First-principles data

- Pt2Zn13 (space group P-1): r2SCAN (remark: metallic, and in good metals electrons carry most of the heat) K/μ 2.36, longitudinal sound velocity 3.86 km/s, transverse sound velocity 2.01 km/s, mean sound velocity v_m 2.25 km/s, T_Debye 275 K, minimal lattice thermal conductivity (k_min) 0.74 W m⁻¹ K⁻¹
- Rb3PbCu2F9 (space group P-3m1): r2SCAN magnitude of m_s(Cu) with SOC 0.74 Bohr magnetons, total spin moment M_spin with spin–orbit coupling (SOC) 1.99 μB per formula unit
- Nb12PtSn3 (space group Pmmm): r2SCAN average Bader volume per Nb atom 16.9 Å3, average Bader volume per Pt atom 23.4 Å3, average Bader volume per Sn atom 22.2 Å3
- Cd2TeSe (space group I-42d): r²SCAN+rVV10 percentage change in lattice constant a for a volume change of 1% 0.34, axial strain ε_c (%) at a volume strain of 1% 0.32
- rhombohedral tin(II) telluride: r²SCAN+rVV10 calculated VBM–CBM gap 0.2 eV [experiment: SnTe (rock salt, Fm-3m): band gap = 0.18 eV]
- Sc2S3(001) on Mg3Nb6O11(11-20): r²SCAN+rVV10 work of separation 1.74 J m-2, closest atomic contact across the interface 1.88 Å, interfacial dipole 0.55 eV
- LaIrO3 (space group Pnma), CB electrons: HSE06 + SOC max. power factor/τ (T = 300 K) 16 ×10¹⁰ W/(m K² s), max. power factor/τ (T = 600 K) 48 ×10¹⁰ W/(m K² s), max. power factor/τ (T = 900 K) 75 ×10¹⁰ W/(m K² s)
- P2Se (space group P2_1/m): r²SCAN+D3(BJ) a-axis lattice constant 5.267 Å, lattice parameter b 3.380 Å, lattice parameter c 7.439 Å, volumetric mass density 3.708 g/cm³, mean nearest-neighbour distance 2.271 Å, mean Se–neighbor distance (2 nearest neighbors) 2.314 Å